Crystal, Space group, System, Functional, Result, measured
cubic BAs, -, "biaxial ε∥ = +0.75%, (001) plane", PET-OMAD-S (machine-learned potential), "energy relative to the unstrained cell 1.224 meV/atom; mean in-plane stress, positive in tension 1.932 GPa", -
cubic RhSb₂, No. 205, -, DFT-r2SCAN, density 8.64 g/cm³; energy above competing phases 141 meV/atom; cohesive energy 3.87 eV/atom; states at Fermi level 0.75 per eV per atom, "RhSb2 (arsenopyrite, P21/c): density 8.89 g/cm³ (298 K)"
monoclinic ordered SnBr₀.₅Cl₁.₅, No. 11, -, r2SCAN+rVV10, theoretical band gap 3.16 eV, -
Li2MnFeO4, C2/c, -, PBE+U, largest atomic moment 3.88 μB; magnetisation 0.00 T; lead of parallel spins over the best other order -52 meV per magnetic atom, -
orthorhombic Ba₂CuF₆, No. 64, -, DFT-r2SCAN, density 5.51 g/cm³; energy above competing phases -15 meV/atom; cohesive energy 4.91 eV/atom, -
dolomite CaMgC2O6, R-3, at 4 GPa, RPBE, volume 11.0 Å³/atom, CaMgC2O6 (R-3) at ambient pressure: volume 10.71 Å³/atom (diffraction)
rhombohedral NaNCO, No. 160, "biaxial ε∥ = +2%, (112̄0) plane", DFT-r2SCAN, lattice constant a 3.599 Å; lattice constant c 15.37 Å; density 1.914 g/cm³; mean distance to the nearest neighbour 1.510 Å; shortest distance from Na to its first shell of neighbours 2.439 Å; longest distance from Na to its first shell of neighbours 2.521 Å, "unstrained NaNCO (F5_1 type, R3m): density 1.937 g/cm³; unstrained NaNCO (R3m): a = 3.576, c = 15.1 Å"
tetragonal Li₂MoO₄, No. 121, -, DFT-r2SCAN, net magnetic moment 0.00 μB/atom, -
cubic ordered BaTa₀.₅Nb₀.₅O₃, No. 225, -, DFT-r2SCAN, width of the hyperbolic range of photon energy 0.00 eV; least plasma energy over polarisations 4.03 eV, -
rhombohedral Cs₆HgP₂Te, No. 166, -, DFT-PBE, volume 50.6 Å³/atom, -
CuRu3Al2, P-3m1, -, DFT-PBEsol, lowest optical phonon at the zone centre (negative if imaginary) 132.4 cm⁻¹; resistivity from phonons at 300 K (in the basal plane) 24.47 μΩ cm; resistivity from phonons at 300 K (along c) 32.92 μΩ cm; electron-phonon coupling constant λ 0.503; electrons' mean free path at 300 K 3.278 nm, -
Be(OH)2, P-3m1, -, r2SCAN+rVV10, density 2.38 g/cm³; energy above competing phases 252 meV/atom; cohesive energy 4.46 eV/atom, "Be(OH)2 (P212121): density 1.9 g/cm³ (298 K), cohesive energy 517.98 kcal/mol (single crystal, atomization enthalpy at 298.15 K)"